PET-OMAD-S (machine-learned potential) gives cubic caesium auride (Fm-3m) a volume of 44 Å^3/atom. Experimentally, CsAu (Pm-3m) has a volume of 38.71 Å³/atom (diffraction).

r²SCAN gives orthorhombic Li2KAs (Pmmn) a volume of 23 Å^3/atom.

rSCAN predicts that LuYInGa (P4mm) has a volume of 24 Å^3/atom.

r²SCAN+rVV10 predicts that hexagonal Al2Ca (P6/mmm) has a volume of 22 Å^3/atom. Experimentally, Al2Ca (Fd-3m) has a volume of 21.49 Å³/atom (diffraction).

r²SCAN+U predicts that tetragonal CuLu2O4 (I4/mmm) has a volume of 12 Å^3/atom.

r²SCAN+D3(BJ) predicts that orthorhombic PtNO2F6 (Cmmm) (at a pressure of 2 GPa) has a volume of 12 Å^3/atom.

r²SCAN+SOC predicts that Ag8CuSb3 (P3m1) has a volume of 20 Å^3/atom.

DFT-LDA predicts that cubic Pt2Pu (Fd-3m) has a volume of 18 Å^3/atom. Experimentally, it has a volume of 18.53 Å³/atom (diffraction).

HSE predicts that monoclinic Zn2TeO5 (C2/c) has a volume of 11 Å^3/atom.

GGA-PBEsol gives MgCr2O4 (Fd-3m) a volume of 10 Å^3/atom. Experimentally, it has a volume of 10.32 Å³/atom (293 K, diffraction).

GGA-PBEsol predicts that La6Al2NO (Fm-3m) has a volume of 25 Å^3/atom.

GGA-PBEsol gives Sc3VRu4 (R-3m) (-1.5% biaxial strain in the (0001) plane) a volume of 15 Å^3/atom.

PET-OMAD-S (machine-learned potential) predicts that GaBP2 (P3m1) (+2.4% biaxial strain in the (10-10) plane) has a volume of 16 Å^3/atom.

r²SCAN+rVV10 predicts that triclinic Mn3GeS7 (P1) has a volume of 21 Å^3/atom.

WC predicts that MgRh2Ga (Fm-3m) has a volume of 14 Å^3/atom.

GGA-PBEsol predicts that B2 PdCu (Pm-3m) has a volume of 13 Å^3/atom. Experimentally, it has a volume of 13.34 Å³/atom (diffraction).